First-principles data

Within r2SCAN+U+rVV10, MnMo2O8 (P-1) is found to have a Cv(50 K) of 26 J/(mol K), a Cv(100 K) of 75 J/(mol K), a Cv(200 K) of 150 J/(mol K), a Cv(298 K) of 194 J/(mol K), a Cv(600 K) of 246 J/(mol K) and a Cv(1000 K) of 263 J/(mol K). NbNOF6 (P-1) was studied in a learned potential, harmonic, on a structure that the potential relaxed and DFT didn't, where its upper-to-lower edge frequency ratio of the lowest phonon band gap (machine-learning potential, 1 if no gap) equals 1.08, its vibrational zero-point energy calculated with a machine learning force field equals 64.4 meV/atom and its vibrational entropy at 298 K from a machine-learning potential equals 250.2 J/(mol K). a-Ni0.61Si0.39 was studied in r2SCAN meta-GGA (remark: a learned potential made the glass), where its density of states at the Fermi level equals 0.35 per eV per atom and its band-structure Sommerfeld coefficient γ_band equals 0.99 ×10⁻⁴ k_B/K per atom. Within r2SCAN meta-GGA, La6MgAg (I4/mmm) is found to have an energy above hull (E_hull) of 18 meV/atom, a cohesive energy Ec of 3.61 eV atom⁻¹, a density of states at the Fermi level of 0.93 per eV per atom, a Sommerfeld constant without mass enhancement of 17.52 mJ/(mol K²) and a mass density of 5.86 g cm⁻³. Within PBEsol+DMFT, MoPt3 (Pmmm) is found to have an electronic specific heat coefficient of 7.592 mJ/(mol K²). Mn3Si (I4/mmm) was studied in r2SCAN meta-GGA, where its energy above hull (E_hull) equals 0.0 meV/atom, its cohesive energy Ec equals 3.87 eV atom⁻¹, its density of states at the Fermi level equals 0.40 per eV per atom, its Sommerfeld constant without mass enhancement equals 3.80 mJ/(mol K²) and its mass density equals 6.66 g cm⁻³. In experiments on Mn3Si (Fm-3m), the Sommerfeld coefficient is 68.8 mJ/(mol K²) (roughly, at low temperatures, from the heat capacity, on a polycrystal). In experiments on Mn3Si (cubic, Fm-3m), the density is 6.6 g/cm³ (theoretical density). Within r2SCAN meta-GGA, Ca8CuAg2 (Cm) is found to have an energy above hull (E_hull) of 90 meV/atom, a cohesive energy Ec of 2.45 eV atom⁻¹, a density of states at the Fermi level of 0.83 per eV per atom, a Sommerfeld constant without mass enhancement of 21.6 mJ/(mol K²) and a mass density of 2.69 g cm⁻³. Within r2SCAN meta-GGA, SnW2O8 (P2/c) is found to have a phonon entropy at 50 K of 14 J/(mol K), a phonon entropy at 100 K of 50 J/(mol K), a phonon entropy at 200 K of 129 J/(mol K), a phonon entropy at 298 K of 198 J/(mol K), a phonon entropy at 600 K of 355 J/(mol K) and a phonon entropy at 1000 K of 486 J/(mol K). CuSn with Pt on 2 of 10 Cu sites and Zn on 2 of 10 Sn sites was studied in r2SCAN meta-GGA (remark: it fails the test of stability), where its volumetric change from elements to compound equals -1.71 %, its heat of formation (ΔH_form) equals -0.138 eV/atom and its ΔE vs. competing phases equals 0.061 eV/atom. LaPtAu4 (R3m) was studied in r2SCAN meta-GGA, where its energy above hull (E_hull) equals 11 meV/atom, its cohesive energy Ec equals 4.51 eV atom⁻¹, its density of states at the Fermi level equals 0.55 per eV per atom, its Sommerfeld constant without mass enhancement equals 7.80 mJ/(mol K²), its mass density equals 15.59 g cm⁻³ and its ΔEf with SOC equals -0.615 eV atom⁻¹. Within r2SCAN meta-GGA, Sc4Hf (Cmmm) is found to have an energy above hull (E_hull) of 110 meV/atom, a cohesive energy Ec of 4.39 eV atom⁻¹, a density of states at the Fermi level of 1.12 per eV per atom, a Sommerfeld constant without mass enhancement of 13.25 mJ/(mol K²), a mass density of 4.95 g cm⁻³ and a ΔEf with SOC of 0.107 eV atom⁻¹. Pd2AuZn (Fm-3m) was studied in r2SCAN meta-GGA, where its energy above hull (E_hull) equals 51 meV/atom, its cohesive energy Ec equals 3.62 eV atom⁻¹, its density of states at the Fermi level equals 0.25 per eV per atom, its Sommerfeld constant without mass enhancement equals 2.32 mJ/(mol K²), its mass density equals 12.91 g cm⁻³ and its ΔEf with SOC equals -0.353 eV atom⁻¹. Within r2SCAN meta-GGA, Ca2AuAs (Fm-3m) is found to have a phonon entropy at 50 K of 31.6 J/(mol K), a phonon entropy at 100 K of 74.8 J/(mol K), a phonon entropy at 200 K of 134.8 J/(mol K), a phonon entropy at 298 K of 172.4 J/(mol K), a phonon entropy at 600 K of 241.2 J/(mol K) and a phonon entropy at 1000 K of 292.0 J/(mol K). Within PBEsol+DMFT, Ni3Ag3Al2 (Pmm2) is found to have an electronic specific heat coefficient of 14.184 mJ/(mol K²). MgPd5Sb (P4/mmm) was studied in r2SCAN meta-GGA, where its energy above hull (E_hull) equals 0.0 meV/atom, its cohesive energy Ec equals 4.04 eV atom⁻¹, its density of states at the Fermi level equals 0.25 per eV per atom, its Sommerfeld constant without mass enhancement equals 4.06 mJ/(mol K²), its mass density equals 9.55 g cm⁻³ and its ΔEf with SOC equals -0.502 eV atom⁻¹. Within PBEsol+DMFT, YNi2 (Fd-3m) is found to have an electronic specific heat coefficient of 3.255 mJ/(mol K²).